TiWO4 [Cmmm] by r²SCAN+rVV10 → mass density 7.62 g/cm3, decomposition energy (negative if stable) 53 meV/atom, cohesive energy Ec 6.83 eV per atom, DOS at the Fermi level 0.44 per eV per atom
Zr3TiN4 [R-3m] by r2SCAN meta-GGA → superconducting gap Δ 2.1 meV, relative spread of the superconducting gap 34 %, London penetration depth λL 38 nm, superconducting coherence length 43 nm, electronic heat capacity coefficient renormalised by electron-phonon coupling 12 mJ/(K² mol of formula units), total density of states at EF (spin up + spin down) 0.35 per eV per atom
Ir₂Lu₂O₇ pyrochlore by r2SCAN meta-GGA → shear modulus 97.1 GPa, Young's modulus (Y) 255 GPa, Poisson's coefficient ν 0.31, mass density 11 g/cm3, modulus of hydrostatic compression 226 GPa, universal anisotropy 0.01; vs experiment: bulk modulus = 210.4 GPa (pyrochlore, powder, 300 K, high-pressure synchrotron XRD)
TaLiO₃ [P2₁3] by HSE06 hybrid DFT → calculated electronic band gap 5.17 eV; vs experiment: TaLiO3 (R3c): band gap = 4.71 eV (UV absorption edge)